Li<sub>2</sub>TiGeO<sub>5</sub> [P4/nmm] was studied in r2SCAN + SOC, where its valence spin splitting equals 0.00 meV, its valence spin splitting coefficient α equals 0.00 eV Å, its conduction spin splitting equals 0.00 meV and its conduction spin splitting coefficient α equals 0.00 eV Å.

Pt<sub>2</sub>InSn [P-6m2] was studied in r2SCAN meta-GGA, where its mean Bader charge (Pt) equals -0.91 e, its mean Bader charge (In) equals 0.88 e and its mean Bader charge (Sn) equals 0.93 e.

151Eu Mössbauer spectroscopy of Eu<sub>5</sub>Pt<sub>4</sub> [Pnma] was studied in r2SCAN meta-GGA, where its mean isomer shift against EuF3 equals -4.8 mm/s.

rock-salt InTe (111)/TiSi<sub>2</sub> (021) (Cmcm) was studied in r2SCAN+rVV10, where its work of separation equals 1.30 J/m², its shortest distance across equals 2.70 Å and its contact potential equals -0.69 eV.

In the lab, MnPtSn (F-43m) shows a volume of 20.48 Å³/atom (diffraction). half-Heusler MnPtSn [F-43m] was studied in r2SCAN+D4, where its volume equals 19.7 Å³/atom.

MgZr<sub>3</sub>N [Pmmm] was studied in r2SCAN meta-GGA, where its bulk modulus equals 102 GPa.

LaCu<sub>5</sub>Ga<sub>7</sub> [Imm2] was studied in r2SCAN meta-GGA, where its elastic constant (C11) equals 161 GPa, its elastic constant (C12) equals 71.1 GPa, its elastic constant (C13) equals 63.3 GPa, its elastic constant (C22) equals 179 GPa, its elastic constant (C23) equals 64.9 GPa and its elastic constant (C33) equals 195 GPa.

cubic Ir (111)/orthorhombic Fe<sub>3</sub>C (010) was studied in r2SCAN+rVV10, where its work of separation equals 5.22 J/m², its shortest distance across equals 2.48 Å and its contact potential equals 1.25 eV.

Within r2SCAN meta-GGA, SrZn<sub>2</sub>Al<sub>2</sub> [I4/mmm] is found to have a formation energy of -0.26 eV/atom.

rhombohedral Pd<sub>20</sub>Te<sub>7</sub> (10-11)/wurtz-stannite Cu<sub>2</sub>ZnSiS<sub>4</sub> (110) was studied in r2SCAN+rVV10 (remark: this method failed a lab check: work of separation), where its work of separation equals 0.870 J/m².

Within r2SCAN+U+rVV10, TlFeBr<sub>3</sub> [Pnma] is found to have a shear modulus of 13.1 GPa, a Young's modulus of 34.1 GPa, a Poisson ratio of 0.30, a density of 6.03 g/cm³, a hydrostatic bulk modulus of 28.1 GPa and a universal anisotropy index of 0.63.

Within r2SCAN+rVV10 with dielectric-dependent hybrid r2SCAN band edges, F-43m ZnSe(110) on F-43m ZnS(110) is found to have a valence offset (film less substrate) of 0.75 eV.

InAl<sub>3</sub>N<sub>4</sub> [Cm] was studied in r2SCAN meta-GGA, where its mean electron effective mass equals 0.27 m_e.

Within r2SCAN+rVV10, C14H12ClN5 [P-1] is found to have an electrons per atom (filled shells, C 2p) of 2.6, a band centre from the valence band top (filled shells, C 2p) of -5.30 eV, an electrons per atom (filled shells, H 1s) of 0.6, a band centre from the valence band top (filled shells, H 1s) of -6.46 eV, an electrons per atom (filled shells, N 2p) of 3.6 and a band centre from the valence band top (filled shells, N 2p) of -4.73 eV.

Ti<sub>4</sub>Mn<sub>6</sub>AlGe [P-3m1] (j: 0.92, double counting: fixed, bands: pbesol, kelvin: 600) was studied in PBEsol+DMFT at 600 K with J = 0.92 eV and a fixed double counting, where its magnetic ions' share of the states at the poorer edge of the gap by DMFT, taken as 0 if there is no gap or a wide band sets it equals 0.00 %.

Na<sub>3</sub>Bi<sub>2</sub>CrSe<sub>6</sub> [C2/m] was studied in r2SCAN+rVV10, where its mean electron effective mass equals 1.30 m_e.

A C<sub>As</sub> center in InAlAs<sub>2</sub> [R3m] (3a position (0, 0, 0.62), optimal growth conditions for forming this defect) was studied in r2SCAN+rVV10 with HSE06 band edges, where its formation energy with Fermi level in mid gap equals 1.52 eV.

yellow-phase cesium tin triiodide (r2SCAN+rVV10 optimized structure) was studied in an optimally tuned hybrid with spin-orbit coupling, where its computed band gap equals 3.32 eV.

The (100) surface of ScPtGe [Pnma] was studied in r2SCAN meta-GGA, where its work function equals 2.92 eV.

Within r2SCAN+U+rVV10, Rb<sub>2</sub>CoI<sub>4</sub> [P2<sub>1</sub>/m] is found to have a mean Bader charge (Rb) of 0.84 e, a mean Bader charge (Co) of 0.87 e and a mean Bader charge (I) of -0.64 e.

MoRuCo [P6<sub>3</sub>/mmc] (ε_[1-100] = +0.75%, uniaxial) was studied in DFT (PBEsol), where its volume equals 12.9 Å³/atom.

Within r2SCAN with independent particles and HSE06's gap, o-zirconium(IV) nitride is found to have a spread of the onset of absorption between polarisations of 0.23 eV, an electronic permittivity by independent particles of 8.79, a limiting solar efficiency of a film 500 nm thick of 16.9 % and an absorption coefficient at 589 nm of 0.22 per μm.

Within HSE06 hybrid DFT, a Bi<sub>i</sub> center in BiInS<sub>3</sub> [P2<sub>1</sub>/m] is found to have a transition level above valence band (+3/+1) of 1.61 eV and a transition level below conduction band (+3/+1) of 0.36 eV.

Cu<sub>3</sub>Ti(PO<sub>4</sub>)<sub>4</sub> [Pm] was studied in r2SCAN meta-GGA, where its energy above hull equals 75 meV/atom, its cohesive energy equals 5.09 eV/atom and its density equals 3.48 g/cm³.